First-principles data

## rhombohedral Ba3GeS2O3 [No. 160]
r²SCAN+D3(BJ) results
remark: doubtful: it includes the strain energy of another functional's geometry
formation energy: -2.34 eV per atom

## Pm-3m CsCl(100) on I41/amd BaCu2O2(001)
r²SCAN+rVV10 results
work per unit area to separate the interface into two free surfaces: 0.610 J m⁻²
smallest cross-interface atomic separation: 2.10 Å
interfacial dipole energy: -2.28 eV

## trigonal GeSn6C [No. 156], -1.2% biaxial strain in the (0001) plane
HSE results
mean density of states in a window of roughly ±0.2 eV centred on EF: 0.226 states/eV per atom
elastic strain energy: 2.652 meV atom⁻¹
avg. in-plane stress (+ = tension): -1.326 GPa

## tetragonal Zr2PdPtCu2In2 [No. 115]
r²SCAN results
Zr 4d electron count per atom (filled states): 3.1
centroid of the occupied Zr 4d PDOS (EF = 0): -2.50 eV
Pd 4d electron count per atom (filled states): 9.2
centroid of the occupied Pd 4d PDOS (EF = 0): -3.56 eV
Pt 5d electron count per atom (filled states): 8.9
centroid of the occupied Pt 5d PDOS (EF = 0): -3.73 eV

## monoclinic barium zinc manganese fluoride BaZnMnF7 [No. 14]
r²SCAN+U results
Ba 5p electron count per atom (filled states): 6.0
band center ε_5p − E_VBM of occupied Ba states: -10.24 eV
Zn 3d electron count per atom (filled states): 10
band center ε_3d − E_VBM of occupied Zn states: -3.80 eV
Mn 3d electron count per atom (filled states): 4.8
band center ε_3d − E_VBM of occupied Mn states: -3.70 eV

## Cs2Sr2IrO6 [C2/m]
r²SCAN results
average electron effective mass: 7.20 m_e

## hexagonal lanthanum magnesium aluminum sulfide La3MgAlS7 [No. 173], V(S), site 6c at 0.1 0.58 0.27, in the growth that favours it most
r²SCAN with HSE06 band edges results
formation energy (charge +2, Fermi level at VBM): -2.87 eV
formation energy (charge +1, Fermi level at VBM): -0.46 eV
formation energy (charge 0, Fermi level at VBM): 1.57 eV
formation energy (charge -1, Fermi level at VBM): 4.87 eV

## orthorhombic Ti-Co-Pt compound TiCoPt (1 3 1) [No. 63]
r²SCAN results
γ_surf: 2.00 J m⁻²

## cubic nickel tin germanide Ni4Sn5Ge3 [No. 215], +0.8% uniaxial strain along [001]
r²SCAN+SOC results
elastic strain energy: 0.466 meV atom⁻¹
uniaxial stress (tension positive): 1.047 GPa

## monoclinic potassium lithium molybdenum chloride KLiMoCl6 [No. 9]
r²SCAN+U+rVV10 results
energy above the ground-state hull: 35 meV atom⁻¹
mass density: 2.47 g/cc

## Sc4PtGa3 [Pmm2]
r²SCAN results
bulk modulus B: 92 GPa

## monoclinic Na2BeB2O5 [No. 15], holes in the valence band
r²SCAN+SOC results
remark: The holes are so heavy that they may hop rather than move in bands, which the calculation assumes
S at carrier concentration 1e+18 cm⁻³ and T = 300 K: 785 μV K⁻¹
S at carrier concentration 1e+19 cm⁻³ and T = 300 K: 587 μV K⁻¹
S at carrier concentration 1e+20 cm⁻³ and T = 300 K: 389 μV K⁻¹
S at carrier concentration 1e+21 cm⁻³ and T = 300 K: 196 μV K⁻¹

## r-BN
DFT-LDA results
volume: 8.6 Å3/atom
experimental value: BN (F-43m): volume 5.91 Å³/atom (diffraction)

## rhombohedral manganese rhodium germanide MnRh4Ge2 [No. 166]
r²SCAN results
net spin moment: 0.00 μB per atom

## monoclinic yttrium magnesium vanadium oxide Y2MgVO6 [No. 12]
r²SCAN+U results
molecular-field ordering temperature: 8.9 K
Curie-Weiss temperature θCW: -7.7 K
spin-wave bandwidth: 4.9 meV
maximum spin wave speed c_max: 3.4 km/s

## orthorhombic calcium zinc germanide Ca2ZnGe3 [No. 25]
r²SCAN results
ε′(633 nm): 8.7
imaginary permittivity ε″ at 633 nm: 10

## monoclinic strontium bismuth chromium oxide Sr2BiCrO6 [No. 12]
HSE results
ε_inf: 4.74
refraction index: 2.18
birefringence Δn: 0.031
sub-bandgap reflectance: 0.137
optical polarizability: 17.3 Å³ per formula unit

## hexagonal Zr-Pt-Sn compound Zr6PtSn2 [No. 189]
r²SCAN results
Zr 4d projected DOS at the Fermi level (states/eV per Zr atom): 0.94
Pt 5d projected DOS at the Fermi level (states/eV per Pt atom): 0.18
Sn 5s projected DOS at the Fermi level (states/eV per Sn atom): 0.010
Sn 5p projected DOS at the Fermi level (states/eV per Sn atom): 0.22

## monoclinic yttrium molybdenum gallium carbide Y4Mo2Ga3C3 [No. 15]
r²SCAN results
mean Bader atomic volume of yttrium: 15.0 Å³
mean Bader atomic volume of molybdenum: 15.9 Å³
mean Bader atomic volume of gallium: 24.2 Å³
mean Bader atomic volume of carbon: 14.6 Å³

## triclinic C18H14ClNO4 [No. 2]
r²SCAN+rVV10 results
volume: 9.7 Å3/atom

## tetragonal Sr-La-Y-Fe compound SrLa2YFe [No. 123]
r²SCAN results
closest La–Fe contact distance: 2.78 Å
closest Y–Fe contact distance: 2.86 Å
closest Sr–Y contact distance: 3.94 Å

## tetragonal Mn-Co-Al compound MnCo4Al5 (1 0 1) [No. 123], top layer CoAl, then CoAl and MnAl
r²SCAN results
μ_loc (topmost Co atoms): 1.63 μ_B
μ_loc (topmost Mn atoms): 3.58 μ_B

## tetragonal strontium magnesium germanide SrMg4Ge3 [No. 123]
GGA-PBEsol results
volume: 22.4 Å3/atom

## non-crystalline SiO2-Al2O3 (molar ratio 71:29)
r²SCAN+rVV10 results
remark: a learned potential made the glass; this method failed its lab check; its conductivities tend to be low
harmonic (Allen-Feldman) thermal conductivity at 100 K: 0.452 W/mK
harmonic (Allen-Feldman) thermal conductivity at 150 K: 0.660 W/mK
harmonic (Allen-Feldman) thermal conductivity at 200 K: 0.811 W/mK
harmonic (Allen-Feldman) thermal conductivity at 250 K: 0.922 W/mK
harmonic (Allen-Feldman) thermal conductivity at 400 K: 1.12 W/mK
harmonic (Allen-Feldman) thermal conductivity at 500 K: 1.18 W/mK